Formula & Symmetry & System & Functional & Remark & Result & experimental value \\
\hline
Hf$_7$TiO$_{16}$ & P1 & N replacing O, 1a site at (0.88, 0.13, 0.76) & HSE06 hybrid DFT & further charges may be stable & triple donor level (3+/2+) above E$_v$ 1.52 eV; triple donor level (3+/2+) below E$_c$ 3.23 eV; transition level (2+/1-) above E$_v$ 1.59 eV; transition level (2+/1-) below E$_c$ 3.16 eV & - \\
InGaZnO$_4$ & P2/m & Sn-Sn pair ($\mathrm{Sn_{In}}$–$\mathrm{Sn_{In}}$), ordered alloy phase & HSE06 hybrid DFT & - & binding energy E$_b$ (p-type limit, E$_F$ = E$_v$, positive = bound) -0.44 eV; binding energy E$_b$ (E$_F$ = E$_v$ + E$_g$/2, positive = bound) -0.44 eV; binding energy E$_b$ (n-type limit, E$_F$ = E$_c$, positive = bound) -0.44 eV; binding energy E$_b$ (neutral pair from neutral constituents, positive = bound) -0.44 eV & - \\
Cs2LiAlSb2 & Ibam & - & r²SCAN+rVV10 & - & energy above the convex hull 0.0 meV per atom; atomisation energy per atom 2.76 eV/atom; crystal density 4.41 g/cm^3; formation energy with SOC -0.672 eV/atom & - \\
ScZrCoIr & F-43m & - & r2SCAN meta-GGA & - & shortest Sc–Co distance 2.79 Å; shortest Sc–Ir distance 2.79 Å; shortest Zr–Co distance 2.79 Å & - \\
MnPtCuZn & F$\bar{4}$3m & - & r2SCAN meta-GGA & - & imaginary dielectric function ε$_2$ (interband only) at 3 eV 13; imaginary dielectric function ε$_2$ (interband only) at 5 eV 7.8 & - \\
rutile SnO$_2$ & P4$_2$/mnm & Ga-H pair ($\mathrm{Ga_{Sn}}$–$\mathrm{H_{i}}$) & HSE06 hybrid DFT & - & donor level (1+/0) above E$_v$ 0.27 eV; donor level (1+/0) below E$_c$ 2.57 eV & - \\
NbRh$_4$In$_3$ & I4/mmm & - & r2SCAN meta-GGA & - & compression modulus 183 GPa & - \\
LiYbSb & Pnma & - & r2SCAN meta-GGA & - & elastic stiffness C44 41.5 GPa; elastic stiffness C55 30.7 GPa; elastic stiffness C66 40.0 GPa & - \\
Sc$_4$AuAsSe$_2$ & P2/m & - & r2SCAN meta-GGA & - & average partial charge on scandium by Bader partitioning 1.64 e; average partial charge on gold by Bader partitioning -1.82 e; average partial charge on arsenic by Bader partitioning -1.80 e; average partial charge on selenium by Bader partitioning -1.47 e & - \\
TiCoNiAl & F$\bar{4}$3m & - & r2SCAN meta-GGA & - & J$_s$ 0.46 T; degree of spin polarisation at the Fermi energy 96 % & - \\
HfTaAl6 & P4/mmm & - & r2SCAN meta-GGA & - & real dielectric function ε$_1$(633 nm) 17; imaginary part of the dielectric function at 633 nm 25 & - \\
Ba$_2$CdB$_6$O$_{12}$ & R$\bar{3}$ & at a temperature of 300 K & r2SCAN meta-GGA & - & phonon frequency below which 50% of the heat is carried for a grain size of 100 nm 60 cm-1 & - \\
Cs$_2$Ce$_2$ScS$_6$ & C2/m & - & r²SCAN+rVV10 & - & unscreened plasma frequency 0.15 eV; root-mean-square Fermi velocity 0.14 ×10⁵ m/s; figure of merit ρ$_{0λ}$ 334 ×10⁻¹⁶ Ω m²; ω$_p$,min 0.02 eV; ħω_p (max) 0.19 eV; resistivity–mean free path product along the best axis 208 ×10⁻¹⁶ Ω m² & - \\
PdPtS$_2$ & Pmmm & mobile holes (h⁺) & HSE06+SOC & - & (PF/τ)_max (300 K, abs(S) ≥ 100 μV/K) 19 ×10¹⁰ W/(m K² s) & - \\
hexagonal ErSi$_2$ & - & - & PBEsol+SOC & not the ground state & electronic density of states near the Fermi level (within about 0.2 eV) 2.412 states/eV per atom; largest local spin magnetic moment μ$_{spin}$ 2.237 μ_B; largest orbital moment magnitude on any atom 3.287 μ_B & - \\
Sr3Ni2Zn4 & C2/m & - & r2SCAN meta-GGA & - & elastic stiffness C46 -3.4 GPa & - \\
BaSc$_2$(SeO$_3$)$_4$ & P$\bar{1}$ & - & r2SCAN meta-GGA & - & high-frequency relative permittivity 3.34; ε$_{ionic}$ 9.68; refraction index 1.83; optical birefringence 0.134; electronic zero-frequency reflectivity R(0) 0.085; electronic polarisability 31.5 Å³ per formula unit & - \\
C$_9$H$_{16}$N$_2$O$_3$ & P$\bar{1}$ & - & r²SCAN+rVV10 & - & elastic stiffness C24 -0.6 GPa; elastic stiffness C25 -1.2 GPa; elastic stiffness C26 -1.1 GPa; elastic stiffness C34 -1.3 GPa; elastic stiffness C35 3.2 GPa; elastic stiffness C36 -3.0 GPa & - \\
V$_8$AlGe$_2$ & C2/m & - & r2SCAN meta-GGA & without LO-TO splitting & ω$_{max}$(Γ) 394 cm-1 & - \\
CsCl-type RuAl & - & (110) biaxial strain, ε = -1.5% & PET-MAD-S 1.6 (machine-learned potential) & - & mean atomic volume 13 Å³/atom & unstrained RuAl (Pm-3m): volume 13.39 Å³/atom (diffraction) \\
alpha-KAlH$_4$ & - & - & r2SCAN meta-GGA & - & hole effective mass along the a axis 1.9 m0; hole effective mass along c 2.0 m0; hole mass along the b-axis 2.5 m0 & - \\
YFeGe & I4/mmm & (100) face, film thickness 8.0 Å & DFT (PBEsol) & - & electronic density of states near the Fermi level (within about 0.2 eV) 0.884 states/eV per atom; spin polarization around the Fermi energy -32.74 %; largest local spin magnetic moment μ$_{spin}$ 1.601 μ_B & - \\
Ca$_2$BiO$_2$(AsO$_4$) & Cmc2$_1$ & Li replacing Ca, under the most favorable growth conditions for the defect & r²SCAN with HSE06 band edges & further charges may be stable & formation energy in the +1 charge state with the Fermi level at the valence band maximum 1.24 eV; formation energy in the -1 charge state with the Fermi level at the valence band maximum 2.53 eV & - \\
CsSmSiS$_4$ & P2$_1$2$_1$2$_1$ & - & r²SCAN+rVV10 and r²SCAN & - & wavenumber of the most intense Raman band 404 cm-1; area % of the strongest Raman peak 33; absolute Raman scattering efficiency of the strongest line 300 ×10⁻⁹ per cm per sr; Raman efficiency (total) 900 ×10⁻⁹ per cm per sr; average high-frequency dielectric constant ε$_∞$ 4.34 & - \\